First-principles data

Within BLYP, AlB2-type CrB2 in No. 191 is found to have a spin moment of chromium of 1.37 Bohr magnetons. Experimentally, CrB2 (P6/mmm) has an ordered moment of 0.5 μB (hexagonal C32 (AlB2-type), single crystal, for Cr, neutron scattering).

Within r²SCAN+D3(BJ)-ATM, C15H10O2 in No. 2 (external pressure of 0.5 GPa) (remark: doubtful: the cell isn't fully relaxed) is found to have a calculated minimum vertical band gap of 1.855 eV.

Within r²SCAN shifted to the HSE06 gap, RbBeScO3 in No. 11 is found to have a RI (long-wavelength limit) of 1.74, an electronic contribution to the dielectric constant of 3.04, a real refractive index (589 nm) of 1.77, a long-wavelength birefringence of 0.087, a refractive-index anisotropy at 589 nm of 0.092 and an Abbe coefficient of 46.

Within r²SCAN, YSc3Al4 in Pmma is found to have an E_f of -0.4 eV/atom.

Within Boltzmann equation in r²SCAN, HgGaSbTe in R3m (remark: without scattering by electrons) is found to have a max/min LTC anisotropy at room temperature (DFT-r2SCAN + BTE) of 1.66, a κ_lat along the lowest-conductivity axis (T = 300 K, BTE, r²SCAN) of 1.40 W/(m K), a direction-averaged lattice contribution to the thermal conductivity at room temperature from Boltzmann transport theory at the r2SCAN level of 2.02 W/(m K) and a r2SCAN orientationally averaged lattice thermal conductivity κ_lat for 20 nm grains at room temperature of 1.01 W/(m K).

Within r²SCAN+rVV10 with dielectric-dependent hybrid r²SCAN band edges, cubic AlP (100) on top of cubic ZnS (100), coincidence cell 2 is found to have an Ev(AlP) - Ev(ZnS) of 0.45 eV.

Zr5In3S in No. 193 was studied in r²SCAN, where its orbital-resolved DOS at EF for Zr 4d (eV⁻¹ per Zr atom) equals 0.88, its orbital-resolved DOS at EF for In 5s (eV⁻¹ per In atom) equals 0.005, its orbital-resolved DOS at EF for In 5p (eV⁻¹ per In atom) equals 0.16 and its orbital-resolved DOS at EF for S 3p (eV⁻¹ per S atom) equals 0.079.

Within r²SCAN, sulvanite-type Cu3TaSe4 in No. 215 is found to have a magnetic moment per atom of 0.0 μ_B/atom.